First-principles data

| Formula | Symmetry | Case | experiment | Method | Result |
|---|---|---|---|---|---|
| trigonal Ti₂SSe₃ | #156 | - | - | PBE+D3(BJ) | lowest optical phonon frequency at Γ (imaginary shown as negative) 38.12 cm^-1 |
| tetragonal CdPbSe₂ | #115 | - | - | PET-MAD-S 1.6 (machine-learned potential) | lowest optical phonon frequency at Γ (imaginary shown as negative) 24.75 cm^-1 |
| cubic YP₆ | #221 | - | - | LDA | lowest optical phonon frequency at Γ (imaginary shown as negative) -179.9 cm^-1 |
| tetragonal MgHgS₂ | #115 | - | - | PET-MAD-S 1.6 (machine-learned potential) | lowest optical phonon frequency at Γ (imaginary shown as negative) 54.58 cm^-1 |
| hexagonal YAuO₂ | #194 | - | - | PBEsol | lowest optical phonon frequency at Γ (imaginary shown as negative) 27.35 cm^-1 |
| Al2AsSb | P-4m2 | -2% biaxial strain in the (001) plane | - | PBE | lowest optical phonon frequency at Γ (imaginary shown as negative) 80.33 cm^-1 |
| tetragonal RuAgCu₂ | #123 | - | - | r²SCAN | lowest optical phonon frequency at Γ (imaginary shown as negative) -40.30 cm^-1 |
| hcp Mg | P63/mmc | - | - | vdW-DF-C09 | lowest optical phonon frequency at Γ (imaginary shown as negative) 145.1 cm^-1 |
| hexagonal KSnP | #186 | - | - | PET-OMAD-S+D3(BJ) (machine-learned potential) | lowest optical phonon frequency at Γ (imaginary shown as negative) 46.39 cm^-1 |
| trigonal CaMg₂Sb₂ | #164 | at 2 GPa | CaMg2Sb2 (P-3m1) at ambient pressure: thermal conductivity = 4.55 W/(m K) (polycrystal, 295 K, laser flash) | PBEsol | lowest optical phonon frequency at Γ (imaginary shown as negative) 81.98 cm^-1; Tr(κL)/3 at 300 K 6.450 W m-1 K-1; lattice contribution to the thermal conductivity normal to the c axis at 300 K 6.301 W m-1 K-1; lattice contribution to the c-axis thermal conductivity at 300 K 6.748 W m-1 K-1; directionally averaged lattice thermal conductivity at 300 K without isotope scattering 6.536 W m-1 K-1 |
| trigonal GaAl₂As₃ | #156 | - | - | WC | lowest optical phonon frequency at Γ (imaginary shown as negative) 58.34 cm^-1 |
| K2PtBr4 | P4/mmm | -2% biaxial strain in the (001) plane | - | PBEsol | lowest optical phonon frequency at Γ (imaginary shown as negative) 50.03 cm^-1 |
| β-potassium bismuth sulfide | - | - | - | PBEsol | lowest optical phonon frequency at Γ (imaginary shown as negative) 72.18 cm^-1; Tr(κL)/3 at 300 K 2.089 W m-1 K-1; lattice contribution to the thermal conductivity normal to the c axis at 300 K 2.418 W m-1 K-1; directionally averaged lattice thermal conductivity at 300 K without isotope scattering 2.092 W m-1 K-1 |
| half-Heusler YNiSb | - | +1.2% (001) biaxial strain | unstrained YNiSb (F-43m): thermal conductivity = 2.3 W/(m K) (300 K, lattice part) | PBEsol | lowest optical phonon frequency at Γ (imaginary shown as negative) 163.9 cm^-1; Tr(κL)/3 at 300 K 8.419 W m-1 K-1; lattice contribution to the thermal conductivity normal to the c axis at 300 K 8.130 W m-1 K-1; lattice contribution to the c-axis thermal conductivity at 300 K 8.999 W m-1 K-1; directionally averaged lattice thermal conductivity at 300 K without isotope scattering 8.623 W m-1 K-1 |
| antifluorite lithium sulphide | - | +3% (110) biaxial strain | - | PBEsol | lowest optical phonon frequency at Γ (imaginary shown as negative) 284.4 cm^-1 |
| rhombohedral MoSeTe | #160 | - | - | PBE+D3(BJ) | lowest optical phonon frequency at Γ (imaginary shown as negative) 139.0 cm^-1; Tr(κL)/3 at 300 K 20.22 W m-1 K-1; lattice contribution to the thermal conductivity normal to the c axis at 300 K 28.32 W m-1 K-1; lattice contribution to the c-axis thermal conductivity at 300 K 4.017 W m-1 K-1; directionally averaged lattice thermal conductivity at 300 K without isotope scattering 21.71 W m-1 K-1 |